Simulation summary

zircon-type lutetium orthovanadate in I4_1/amd, No. 141 by hybrid DFT (HSE06) -> theoretical Eg (direct) 4.445 eV [measured: band gap 3.79 eV (normal-incidence reflectance maximum)]